Computed values

Cd3Te2S in P3m1, No. 156
functional: r2SCAN+rVV10
lattice contribution to the thermal conductivity along a at 300 K (Boltzmann transport, r2SCAN functional): 3.25 W/m-K
lattice contribution to the thermal conductivity along b at 300 K (Boltzmann transport, r2SCAN meta-GGA): 3.25 W/m-K
κ_ph ∥ c (300 K, BTE, r2SCAN): 2.89 W/m-K
Λ_50 at 300 K (phonon BTE, r2SCAN): 77.1 nm
isotopically pure average lattice thermal conductivity at 300 K (r2SCAN, BTE): 3.16 W/m-K
four-phonon contribution to the total scattering rate of heat-carrying phonons at 300 K (BTE, r2SCAN): 32.3 %

HgBeTe2 in I-42d
functional: r2SCAN
lattice contribution to the thermal conductivity along a at 300 K (Boltzmann transport, r2SCAN functional): 1.73 W/m-K
lattice contribution to the thermal conductivity along b at 300 K (Boltzmann transport, r2SCAN meta-GGA): 1.73 W/m-K
κ_ph ∥ c (300 K, BTE, r2SCAN): 1.58 W/m-K
Λ_50 at 300 K (phonon BTE, r2SCAN): 129.5 nm
isotopically pure average lattice thermal conductivity at 300 K (r2SCAN, BTE): 1.69 W/m-K
four-phonon contribution to the total scattering rate of heat-carrying phonons at 300 K (BTE, r2SCAN): 22.0 %

AlTaO4 in Pbcn
functional: r2SCAN
lattice contribution to the thermal conductivity along a at 300 K (Boltzmann transport, r2SCAN functional): 14.09 W/m-K
lattice contribution to the thermal conductivity along b at 300 K (Boltzmann transport, r2SCAN meta-GGA): 6.89 W/m-K
κ_ph ∥ c (300 K, BTE, r2SCAN): 12.61 W/m-K
Λ_50 at 300 K (phonon BTE, r2SCAN): 48.0 nm
isotopically pure average lattice thermal conductivity at 300 K (r2SCAN, BTE): 11.24 W/m-K
four-phonon contribution to the total scattering rate of heat-carrying phonons at 300 K (BTE, r2SCAN): 5.0 %
experiment: AlTaO4 (C2/m): thermal conductivity 3.9 W/(m K) (polycrystal, 94.5% dense, 298 K, laser flash with DSC heat capacity)

copper gold tantalum telluride CuAu2TaTe4 in P-42c, No. 112
functional: r2SCAN
lattice contribution to the thermal conductivity along a at 300 K (Boltzmann transport, r2SCAN functional): 1.96 W/m-K
lattice contribution to the thermal conductivity along b at 300 K (Boltzmann transport, r2SCAN meta-GGA): 1.96 W/m-K
κ_ph ∥ c (300 K, BTE, r2SCAN): 1.83 W/m-K
Λ_50 at 300 K (phonon BTE, r2SCAN): 132.4 nm
isotopically pure average lattice thermal conductivity at 300 K (r2SCAN, BTE): 1.92 W/m-K
four-phonon contribution to the total scattering rate of heat-carrying phonons at 300 K (BTE, r2SCAN): 13.2 %

calcium magnesium sulfide CaMgS2 in R-3m, No. 166
functional: r2SCAN+rVV10
lattice contribution to the thermal conductivity along a at 300 K (Boltzmann transport, r2SCAN functional): 10.32 W/m-K
lattice contribution to the thermal conductivity along b at 300 K (Boltzmann transport, r2SCAN meta-GGA): 10.32 W/m-K
κ_ph ∥ c (300 K, BTE, r2SCAN): 12.04 W/m-K
Λ_50 at 300 K (phonon BTE, r2SCAN): 16.6 nm
isotopically pure average lattice thermal conductivity at 300 K (r2SCAN, BTE): 11.36 W/m-K
four-phonon contribution to the total scattering rate of heat-carrying phonons at 300 K (BTE, r2SCAN): 17.3 %

strontium calcium oxide Sr5CaO6 in C2/m, No. 12
functional: r2SCAN
lattice contribution to the thermal conductivity along a at 300 K (Boltzmann transport, r2SCAN functional): 6.86 W/m-K
lattice contribution to the thermal conductivity along b at 300 K (Boltzmann transport, r2SCAN meta-GGA): 6.71 W/m-K
κ_ph ∥ c (300 K, BTE, r2SCAN): 6.63 W/m-K
Λ_50 at 300 K (phonon BTE, r2SCAN): 58.9 nm
isotopically pure average lattice thermal conductivity at 300 K (r2SCAN, BTE): 6.63 W/m-K
proportion of the scattering of heat-conducting phonons due to four-phonon processes at 300 K with the r²SCAN meta-GGA: 7.2 %

RhSiSe in Pbca, No. 61
functional: r2SCAN+rVV10
lattice contribution to the thermal conductivity along a at 300 K (Boltzmann transport, r2SCAN functional): 14.62 W/m-K
lattice contribution to the thermal conductivity along b at 300 K (Boltzmann transport, r2SCAN meta-GGA): 23.69 W/m-K
κ_ph ∥ c (300 K, BTE, r2SCAN): 18.35 W/m-K
Λ_50 at 300 K (phonon BTE, r2SCAN): 99.8 nm
isotopically pure average lattice thermal conductivity at 300 K (r2SCAN, BTE): 19.77 W/m-K
four-phonon contribution to the total scattering rate of heat-carrying phonons at 300 K (BTE, r2SCAN): 2.1 %

lanthanum aluminum oxide La3AlO6 in Cmc21, No. 36
functional: r2SCAN
lattice contribution to the thermal conductivity along a at 300 K (Boltzmann transport, r2SCAN functional): 2.90 W/m-K
lattice contribution to the thermal conductivity along b at 300 K (Boltzmann transport, r2SCAN meta-GGA): 2.28 W/m-K
κ_ph ∥ c (300 K, BTE, r2SCAN): 4.09 W/m-K
Λ_50 at 300 K (phonon BTE, r2SCAN): 40.4 nm
isotopically pure average lattice thermal conductivity at 300 K (r2SCAN, BTE): 3.09 W/m-K
four-phonon contribution to the total scattering rate of heat-carrying phonons at 300 K (BTE, r2SCAN): 7.0 %